formula & method & volume of the conventional unit cell [Å³] \\
\hline
BH5C5O4 (P21/c, 60 atoms per cell, 100 K, diffraction) & experiment & 591 \\
UAl2 (MgCu2 type, Fd-3m, Z = 8, single crystal) & experiment & 471 \\
Cr3PC (Cmcm, 20 atoms per cell) & experiment & 216 \\
C16H12NiO12 (P-1, 41 atoms per cell, 298 K, diffraction) & experiment & 390 \\
BaV2Ni2O8 (R-3, hexagonal axes, Z = 3, diffraction) & experiment & 491 \\
La2CuO4 (tetragonal, I4/mmm, Z = 2, 1073 K) & experiment & 196 \\
MnO (Fm-3m, Z = 4, diffraction) & experiment & 88 \\
CsH5I2O6F4 (P21/c, Z = 2, 296 K, diffraction) & experiment & 492 \\
Zr2Te4Br2O11 (P-1, 38 atoms per cell, 100 K, diffraction) & experiment & 662 \\
MnRh (P4/mmm, 2 atoms per cell, diffraction) & experiment & 27 \\
MgTiO3 (geikielite, R-3, hexagonal axes, 30 atoms per cell, powder, 673 K, high-temperature XRD) & experiment & 311 \\
Pr2Ru2O7 (pyrochlore, Fd-3m, Z = 8) & experiment & 1110 \\
MnAl2O4 (partially inverse spinel, Fd-3m, 56 atoms per cell) & experiment & 560 \\
Hg3Te2Cl2 (I213, Z = 4) & experiment & 812 \\
NbCuO3 (C2/m, 40 atoms per cell, diffraction) & experiment & 542 \\
CuInS2 (chalcopyrite, I-42d, 16 atoms per cell, 298 K) & experiment & 339 \\